halite (NaCl); PBEsol; linear CTE α_avg (300 K) 37.38 10⁻⁶/K; Gruneisen gamma at room temperature 1.643; Cp at room temperature 50.42 J/(mol K); S(298.15 K) 71.50 J/(mol K); vs experiment: linear thermal expansion coefficient = 40 10⁻⁶/K (cubic, single crystal, 298 K), Grüneisen parameter = 1.56, heat capacity = 50.5 J/(mol K) (298.15 K, evaluated compilation), standard entropy = 72.1 J/(mol K) (halite, 298.15 K)
rocksalt SnSb (Fm-3m); PBEsol; linear CTE α_avg (300 K) 16.55 10⁻⁶/K; Gruneisen gamma at room temperature 2.023; Cp at room temperature 51.20 J/(mol K); S(298.15 K) 95.92 J/(mol K); vs experiment: SnSb (phase not stated): linear thermal expansion coefficient = 15.8 10⁻⁶/K (298 K)
Ca2TeS (P4/mmm); PBEsol; linear CTE α_avg (300 K) 21.13 10⁻⁶/K; Gruneisen gamma at room temperature 2.084; Cp at room temperature 98.92 J/(mol K); S(298.15 K) 147.72 J/(mol K)
monoclinic Mg4Ba2Sb3As (Cm); PBEsol; linear CTE α_avg (300 K) 13.12 10⁻⁶/K; Gruneisen gamma at room temperature 1.249; Cp at room temperature 241.4 J/(mol K); S(298.15 K) 381.4 J/(mol K)
AlB2-type YB2 (P6/mmm); PBEsol; linear CTE α_avg (300 K) 5.913 10⁻⁶/K; Gruneisen gamma at room temperature 1.203; Cp at room temperature 54.72 J/(mol K); S(298.15 K) 45.96 J/(mol K); vs experiment: linear thermal expansion coefficient = 9.4 10⁻⁶/K (AlB2 type, along a, 293 to 873 K)
ferroselite (FeSe2); PET-OMAD-S (machine-learned potential); linear CTE α_avg (300 K) 9.075 10⁻⁶/K; Gruneisen gamma at room temperature 1.447; Cp at room temperature 69.03 J/(mol K); S(298.15 K) 79.83 J/(mol K); vs experiment: heat capacity = 72.9 J/(mol K) (298 K), standard entropy = 86.82 J/(mol K) (298 K)
MoP (P-6m2); PBEsol; linear CTE α_avg (300 K) 5.172 10⁻⁶/K; basal-plane linear expansion coefficient α⊥ at room temperature 5.327 10⁻⁶/K; linear thermal expansion coefficient parallel to the c axis at room temperature 4.863 10⁻⁶/K; Gruneisen gamma at room temperature 1.454; Cp at room temperature 42.74 J/(mol K); S(298.15 K) 41.00 J/(mol K)
tetragonal CaSr (P4/mmm); LDA; linear CTE α_avg (300 K) 19.06 10⁻⁶/K; Gruneisen gamma at room temperature 0.957; Cp at room temperature 51.52 J/(mol K); S(298.15 K) 95.34 J/(mol K)
NaH (Fm-3m); PBEsol (remark: doubtful); linear CTE α_avg (300 K) 34.83 10⁻⁶/K; Gruneisen gamma at room temperature 1.224; Cp at room temperature 35.58 J/(mol K); S(298.15 K) 37.98 J/(mol K); vs experiment: linear thermal expansion coefficient = 64 10⁻⁶/K (295 K, quoted from Handbook of Physical Quantities), heat capacity = 36.39 J/(mol K) (298 K), standard entropy = 40 J/(mol K) (cubic, 298 K)
CsCl-type LiAg (Pm-3m); PBEsol; linear CTE α_avg (300 K) 30.64 10⁻⁶/K; Gruneisen gamma at room temperature 1.918; Cp at room temperature 47.18 J/(mol K); S(298.15 K) 66.84 J/(mol K)
tetragonal AlSc3N4 (I4/mmm); PBEsol; linear CTE α_avg (300 K) 11.36 10⁻⁶/K; basal-plane linear expansion coefficient α⊥ at room temperature 14.65 10⁻⁶/K; linear thermal expansion coefficient parallel to the c axis at room temperature 4.785 10⁻⁶/K; Gruneisen gamma at room temperature 2.539; Cp at room temperature 153.68 J/(mol K); S(298.15 K) 125.84 J/(mol K)
chalcopyrite AlCuSe2; PBEsol; linear CTE α_avg (300 K) 6.497 10⁻⁶/K; Gruneisen gamma at room temperature 0.794; Cp at room temperature 92.20 J/(mol K); S(298.15 K) 134.20 J/(mol K)
LuTiRu2 (Fm-3m); PBEsol; linear CTE α_avg (300 K) 8.430 10⁻⁶/K; Gruneisen gamma at room temperature 1.841; Cp at room temperature 97.12 J/(mol K); S(298.15 K) 132.52 J/(mol K)
Sc2ZnCd (Fm-3m); PET-OMAD-S (machine-learned potential); linear CTE α_avg (300 K) 13.71 10⁻⁶/K; Gruneisen gamma at room temperature 1.465; Cp at room temperature 97.44 J/(mol K); S(298.15 K) 152.36 J/(mol K)
tetragonal ZrHfC2 (P4/mmm); PET-OMAD-S (machine-learned potential); linear CTE α_avg (300 K) 5.205 10⁻⁶/K; Gruneisen gamma at room temperature 1.380; Cp at room temperature 76.92 J/(mol K); S(298.15 K) 76.16 J/(mol K)
rocksalt PbSe (Fm-3m); PET-OMAD-S (machine-learned potential); linear CTE α_avg (300 K) 22.14 10⁻⁶/K; Gruneisen gamma at room temperature 2.206; Cp at room temperature 51.38 J/(mol K); S(298.15 K) 105.36 J/(mol K); vs experiment: linear thermal expansion coefficient = 19.4 10⁻⁶/K (cubic, 300 K), Grüneisen parameter = 1.65 (NaCl type), heat capacity = 50.2 J/(mol K), standard entropy = 97.9 J/(mol K) (clausthalite, 298 K)
CsCl-type CsI (Pm-3m); PET-OMAD-S (machine-learned potential); linear CTE α_avg (300 K) 44.20 10⁻⁶/K; Gruneisen gamma at room temperature 1.779; Cp at room temperature 53.14 J/(mol K); S(298.15 K) 123.00 J/(mol K); vs experiment: linear thermal expansion coefficient = 48 10⁻⁶/K (CsCl type, single crystal), Grüneisen parameter = 1.94, heat capacity = 52.8 J/(mol K) (298 K), standard entropy = 126 J/(mol K) (298 K)
cubic KH (Fm-3m); PBE (remark: doubtful); linear CTE α_avg (300 K) 39.97 10⁻⁶/K; Gruneisen gamma at room temperature 1.200; Cp at room temperature 40.02 J/(mol K); S(298.15 K) 51.76 J/(mol K); vs experiment: linear thermal expansion coefficient = 31.9 10⁻⁶/K (295 to 543 K, in situ synchrotron powder XRD), heat capacity = 37.91 J/(mol K) (B1, 298 K)
alpha-Sn (Fd-3m); PBEsol; linear CTE α_avg (300 K) 5.619 10⁻⁶/K; Gruneisen gamma at room temperature 0.606; Cp at room temperature 24.27 J/(mol K); S(298.15 K) 44.04 J/(mol K); vs experiment: linear thermal expansion coefficient = 5.3 10⁻⁶/K (α), heat capacity = 25.77 J/(mol K) (gray tin, 298 K), standard entropy = 44.8 J/(mol K) (gray, diamond, 298 K, third-law calorimetry); Sn (I41/amd): Grüneisen parameter = 2.1
tetragonal Sc2SeS (P4/mmm); PBEsol; linear CTE α_avg (300 K) 14.26 10⁻⁶/K; Gruneisen gamma at room temperature 2.019; Cp at room temperature 96.20 J/(mol K); S(298.15 K) 123.28 J/(mol K)
cubic NbC; PBEsol; linear CTE α_avg (300 K) 5.356 10⁻⁶/K; Gruneisen gamma at room temperature 1.848; Cp at room temperature 37.42 J/(mol K); S(298.15 K) 34.14 J/(mol K); vs experiment: linear thermal expansion coefficient = 6.65 10⁻⁶/K (face-centred cubic), heat capacity = 36.8 J/(mol K) (298 K), standard entropy = 35.4 J/(mol K) (298 K)
cubic K4Br3Cl (Pm-3m); PBEsol; linear CTE α_avg (300 K) 40.97 10⁻⁶/K; Gruneisen gamma at room temperature 1.658; Cp at room temperature 207.84 J/(mol K); S(298.15 K) 375.20 J/(mol K)
AuGa2 (Fm-3m); PET-OMAD-S (machine-learned potential); linear CTE α_avg (300 K) 15.57 10⁻⁶/K; Gruneisen gamma at room temperature 1.838; Cp at room temperature 74.46 J/(mol K); S(298.15 K) 127.68 J/(mol K)
orthorhombic SnHf3O8 (Immm); PBEsol; linear CTE α_avg (300 K) 2.684 10⁻⁶/K; Gruneisen gamma at room temperature 0.671; Cp at room temperature 231.0 J/(mol K); S(298.15 K) 239.2 J/(mol K); vs experiment: SnHf3O8 (alloy, Pbcn): linear thermal expansion coefficient = 4 10⁻⁶/K (303 to 1073 K, approximate mean over 30 to 800 degC)